Within r2SCAN+D3(BJ), body-centered cubic molybdenum (+1.6% biaxial strain in the (110) plane) is found to have a mean atomic volume of 16 Å³/atom. In experiments on unstrained Mo (Im-3m), the volume is 15.57 Å³/atom (diffraction).

Within r2SCAN meta-GGA, tetragonal Mo5Si3 in I4/mcm is found to have an elastic shear modulus of 132 GPa and an elastic modulus (E) of 337 GPa. In the lab, Mo5Si3 (I4/mcm) shows a shear modulus of 126 GPa (single crystal, average of single-crystal elastic constants) and a Young's modulus of 323 GPa.

Sr3Pd4Ge4 in Immm was studied in r2SCAN meta-GGA, where its ω_p equals 3.9 eV, its root-mean-square Fermi velocity equals 0.54 ×10⁶ m/s, its total density of states at E_F (spin up + spin down) equals 0.43 per eV per atom, its electron–phonon mass-enhancement parameter λ equals 0.49, its transport e-ph coupling strength (λ_tr) equals 0.60 and its phonon energy ħω where cumulative λ_tr(ω) reaches λ_tr/2 equals 9.0 meV.

Within GGA-PBEsol, triclinic Rb2ScInI4Br2 in P-1, no. 2 is found to have a static dielectric constant κ of 13.

tetragonal Sc4CSb2 in I4/mmm, no. 139 was studied in r2SCAN meta-GGA, where its bare plasma frequency ω_pl equals 2.64 eV, its RMS Fermi velocity equals 2.82 ×10⁵ m/s, its λ × ρ_0 equals 21.6 ×10⁻¹⁶ Ω m², its minimum plasma frequency equals 2.23 eV, its largest principal plasma frequency equals 2.82 eV and its ρ × λ (best axis) equals 19.1 ×10⁻¹⁶ Ω m².

tetragonal Y2Rh3AuGe4 in P-4m2, no. 115 was studied in r2SCAN meta-GGA, where its average Bader volume per Y atom equals 15.7 Å³, its average Bader volume per Rh atom equals 20.3 Å³, its average Bader volume per Au atom equals 22.0 Å³ and its average Bader volume per Ge atom equals 16.5 Å³.

Within r2SCAN meta-GGA, the neutral Va_Ba defect in tetragonal Ba3Sc2Cr2As2O5 in I4/mmm, no. 139 (site 2a at 0 0 0, Ba-rich) is found to have an E_f of 4.7 eV.

Within r2SCAN meta-GGA, monoclinic SrBOF3 in P21/c, no. 14 (at 300 K) is found to have a cubic force at classical thermal amplitudes (% of harmonic) of 13, a 4ph percentage of the scattering rate of heat-carrying modes of 13 and a wave-like tunneling share of κ_L in percent of 18.